Calculations on ordered Ge$_{0.5}$Si$_{0.5}$O$_{2}$(100) surface [P-42$_{1}$m] (film thickness 8.5 Å) with PBE0@PBE yield a calculated smallest direct gap of 5.833 eV.
With HSE06@PBE, we obtain for a sheet of CdCl$_{2}$ (double layer, interlayer rotation 180°, Cl at the Cd top site) a calculated smallest direct gap of 5.091 eV.
Calculations on zinc-blende AlP [F-43m] with HSE yield a calculated smallest direct gap of 4.242 eV. As measured, it has a smallest direct gap of 3.63 eV (zincblende, 4 K, optical).
Calculations on orthorhombic perovskite NaMgF$_{3}$(001) surface (film thickness 8.0 Å) with r²SCAN+rVV10 yield a calculated smallest direct gap of 6.702 eV.
Calculations on high quartz (SiO$_{2}$) (under 6 GPa) with r²SCAN yield a calculated smallest direct gap of 6.343 eV. Experiment gives SiO2 (P42/mnm) at ambient pressure an optical gap of 8.75 eV (single crystal, 290 K, optical absorption threshold).
Calculations on ordered Mg$_{0.5}$Zn$_{0.5}$Te [R3m] with GGA-PBEsol yield a calculated smallest direct gap of 1.296 eV.
With HSE06@PBE, we obtain for Li$_{3}$Sb [Fm-3m] (-1.5% [111] uniaxial strain) a calculated smallest direct gap of 3.053 eV. Measurements on Li3Sb (Fm-3m) find a smallest direct gap of 3.1 eV (film, optical).
Calculations on AlBPSb [P3m1] (+0.8% [0001] uniaxial strain) with LDA yield a calculated smallest direct gap of 1.196 eV.
Calculations on rock-salt BaS [Fm-3m] (under 6 GPa) with revTPSS yield a calculated smallest direct gap of 2.068 eV. Experimentally, BaS (NaCl structure, Fm-3m) at ambient pressure has a smallest direct gap of 3.94 eV (2 K, at X).
Calculations on rutile GeO2 [P42/mnm] (started as Pnnm) with GW (G0W0 from PBE) yield a calculated smallest direct gap of 3.613 eV. In the lab, it shows a band gap of 4.68 eV (rutile).
Calculations on ordered Sc$_{0.5}$Al$_{0.5}$N [P4/mmm] (+3.6% strain along [110], no Poisson relaxation) with WC yield a calculated smallest direct gap of 0.651 eV.
With mBJ, we obtain for wurtzite AlN a calculated smallest direct gap of 5.332 eV. In the lab, it shows a band gap of 6.2 eV (wurtzite, 298 K).
With GW (G0W0 from PBE), we obtain for antifluorite Na2Se [Fm-3m] (-0.5% biaxial strain in the (111) plane) a calculated smallest direct gap of 3.575 eV.
With GGA-PBE, we obtain for TaVO$_{5}$ [I4mm] (cell parameters taken from TaNbO$_{5}$) (remark: doubtful: the gap is so narrow that the bands may be crossed or inverted) a calculated smallest direct gap of 0.091 eV.
Calculations on AgBiS$_{2}$ [R-3m] (cell parameters taken from KBiS$_{2}$) with r²SCAN+D4 yield a calculated smallest direct gap of 1.629 eV.
With PBEsol+D3, we obtain for ordered In$_{0.25}$Al$_{0.75}$P [P-4m2] a calculated smallest direct gap of 1.460 eV.
With HSE06@PBE, we obtain for α-LiGaO$_{2}$ [R-3m] a calculated smallest direct gap of 5.920 eV. Measurements on LiGaO2 (orthorhombic, Pna21) find a band gap of 5.6 eV.
With HSE06@PBE, we obtain for wurtzite ZnO (-2.4% biaxial (0001) strain at constant perpendicular cell length) a calculated smallest direct gap of 2.670 eV. Experiment gives unstrained ZnO (wurtzite, P63mc) a band gap of 3.4 eV (300 K).
With HSEsol, we obtain for ordered Mg$_{0.5}$Zn$_{0.5}$O [P-4m2] a calculated smallest direct gap of 3.570 eV. Measurements on Mg0.5Zn0.5O (alloy, P63mc) find a band gap of 4.5 eV (film).
With HSEsol, we obtain for a sheet of CdBr$_{2}$ (parallel-stacked bilayer, Br on top of Cd) a calculated smallest direct gap of 4.205 eV.
Calculations on ZnTe(110) surface [F-43m] (film thickness 10.9 Å) with HSE yield a calculated smallest direct gap of 2.498 eV. In experiments on bulk ZnTe (zincblende, F-43m), the band gap is 2.28 eV (300 K).
Calculations on ordered In$_{0.5}$Al$_{0.5}$P [P3m1] (+0.8% (0001) biaxial strain) with GGA-PBEsol yield a calculated smallest direct gap of 1.512 eV. As measured, In0.5Al0.5P (alloy, F-43m) has a smallest direct gap of 2.69 eV (film, 5 K).
With GGA-PBEsol, we obtain for LiI [P6$_{3}$/mmc] a calculated smallest direct gap of 4.359 eV. As measured, LiI (Fm-3m) has a band gap of 5.9 eV.
With PBE0, we obtain for 3C-SiC [F-43m] (-2.4% uniaxial strain along [110]) a calculated smallest direct gap of 6.450 eV. Measurements on unstrained SiC (3C, F-43m) find a smallest direct gap of 6.0 eV (298 K).